Pb2SnSe3 in Cmmm
functional: r2SCAN+rVV10
calculated band gap: 0.00 eV
expt.: Pb2SnSe3 (alloy, Fm-3m): band gap 0.1 eV (film, doped, 2 K, infrared Landau-level magneto-spectroscopy)

Ta<sub>9</sub>Nb<sub>2</sub> in C2/m
functional: r²SCAN
wavelength (dip in reflectance): 560 nm
reflectance (dip in reflectance): 37 %

MgLa<sub>2</sub>ZrO<sub>6</sub> in R-3, (0001)-plane biaxial strain: +0.5%
functional: HSE
onset of strong absorption (10 per μm): 6.607 eV
reflectance at 589 nm: 11.44 %
refractive index at 589 nm: 2.022
extinction coefficient at 589 nm: 0.000
refractive index at 193 nm: 2.745
extinction coefficient at 193 nm: 0.059

AgTiTeO<sub>6</sub> in C2/c, T/K = 600
functional: r²SCAN
median speed (heat carriers along the worst direction): 1.4 km/s
median lifetime (heat carriers along the worst direction): 7.4 ps

Zr<sub>4</sub>CO<sub>3</sub> in P2/m
functional: HSE
volume: 12.1 Å³/atom

Ce<sub>6</sub>O<sub>5</sub>N in C2/m
functional: HSE
sizes of the largest moments within atomic spheres (Ce): 0.93 μB

C<sub>4</sub>H<sub>10</sub>ClN in Pnma
functional: r2SCAN+rVV10
field gradient Vzz (N): 2.42 ×10²¹ V/m²
field gradient's asymmetry (N): 0.98
quadrupole coupling size (N): 1.20 MHz
highest NQR line (N): 1.19 MHz
field gradient Vzz (Cl): -3.08 ×10²¹ V/m²
field gradient's asymmetry (Cl): 0.15

Nd3FeGaS7 in P63, at 300 K
functional: r²SCAN
median free path (heat carriers): 14 nm
median speed (heat carriers): 2.3 km/s
median lifetime (heat carriers): 5.7 ps

MgCrCl<sub>4</sub> in C2/c
functional: HSE
sizes of the largest moments within atomic spheres (Cr): 3.45 μB

Co2Ni in Immm
functional: r2SCAN with spin–orbit coupling
orbital moments (spins along c, Co): 0.084 μB
orbital moments (spins along c, Ni): 0.038 μB
orbital moments (spins along b, Co): 0.075 μB
orbital moments (spins along b, Ni): 0.043 μB

Bi<sub>2</sub>Mg<sub>9</sub>Te<sub>6</sub>(20-1) surface in C2
functional: r2SCAN+rVV10
surface energy: 0.41 J/m2

I4/mmm In(101) on Pm-3m HoRh(110)
functional: r2SCAN+rVV10
work of separation: 2.00 J/m²
shortest distance across: 2.64 Å
contact potential: 0.25 eV